[DD-RSH-CAM] MgCd3Te4 [Pc]: theoretical band gap = 2.03 eV
[r2SCAN meta-GGA] GaRh3CaGe [P-6m2]: theoretical band gap = 0.00 eV
[BEEF-vdW] Cr5Ta3 [P4/mmm]: theoretical band gap = 0.00 eV
[HSEsol] InYS3 [P21/m]: theoretical band gap = 2.98 eV
[r2SCAN meta-GGA] Cu2GeTe3 [Immm]: theoretical band gap = 0.00 eV
[rev-vdW-DF2] Ti2SnPtSe8 [C2/m], sheet, 1 layer: theoretical band gap = 0.00 eV
[r2SCAN meta-GGA] Al8Zn2Ni3 [Cmmm]: theoretical band gap = 0.00 eV
[HSE06 hybrid DFT] Ni2Pd2Au [Pmmm], 1 + 1 superlattice: theoretical band gap = 0.00 eV
[HSE06 hybrid DFT] CsBe4Bi3 [P4/mmm]: theoretical band gap = 0.24 eV
[HSE06 hybrid DFT] Ba3BiP [Pnma]: theoretical band gap = 1.24 eV
[HSE06 hybrid DFT] ZrTl2F6 [P-3m1], (10-10) slab, t_film = 5.3 Å: theoretical band gap = 6.48 eV
[GW (G0W0 from r²SCAN)] TeO3 [Cmcm], start: r²SCAN: theoretical band gap = 3.23 eV; vs experimental value: TeO3 (VF3-type rhombohedral (phase I, beta-TeO3), R-3c): band gap 3.25 eV (powder)
[HSE06 hybrid DFT] ordered Ge0.5Si0.5C [P-4m2], +2.4% (001) biaxial strain, out-of-plane dimension fixed: theoretical band gap = 2.46 eV
[HSE06 hybrid DFT] MgCdRh8Zn4Ge2 [I4/mmm]: theoretical band gap = 0.00 eV
[HSE06 hybrid DFT] NdP3O9 [C2221] (remark: 4f levels left out): theoretical band gap = 7.55 eV
[r2SCAN meta-GGA] MgSeO4·3H2O [P213]: theoretical band gap = 4.85 eV
[r²SCAN+rVV10] Er3TlTe2 [C2/m] (remark: 4f levels left out): theoretical band gap = 0.00 eV
[r2SCAN meta-GGA] Ti2SnO6 [P-31m]: theoretical band gap = 2.40 eV
[vdW-DF] WHf2S2Se4 [P3m1], -1.2% [1-100] uniaxial strain: theoretical band gap = 0.00 eV
[r2SCAN meta-GGA] Mo5Cu4O17 [P-1]: theoretical band gap = 0.88 eV
[PBEsol+D3(BJ)] BiSr2SbO6 [R-3]: theoretical band gap = 2.10 eV
[HSE06 hybrid DFT] Al3GdC3 [P63/mmc]: theoretical band gap = 0.00 eV
[HSE06 hybrid DFT] CoCu2Ba2O2S2 [I4/mmm], under 12 GPa: theoretical band gap = 0.00 eV
[r²SCAN+rVV10] ZrLa2CaAs4 [P2/m]: theoretical band gap = 0.00 eV
[HSE06 hybrid DFT] AuBa2F6 [Cmce]: theoretical band gap = 2.68 eV
[r2SCAN meta-GGA] AgNi3Ti8 [P4/mmm]: theoretical band gap = 0.00 eV
[r2SCAN meta-GGA] Nb2Ca2O6F [I4122]: theoretical band gap = 0.00 eV
[WC] Sc6ZnS2 [P-62m], P-62m order with 0% unlike pairs: theoretical band gap = 0.00 eV
[SCAN] CuLiS [P63/mmc]: theoretical band gap = 1.33 eV; vs experimental value: CuLiS (phase not stated): optical gap 2.5 eV (forbidden direct transition assumed, sputtered film, optical transmission and reflection)
[HSE06 hybrid DFT] Pd3NiTe8 [C2/m]: theoretical band gap = 0.00 eV
[HSE06 hybrid DFT] IrCoMgS4 [Imma]: theoretical band gap = 1.57 eV
[HSE06 hybrid DFT] MgBa2B2O6 [R-3m]: theoretical band gap = 6.64 eV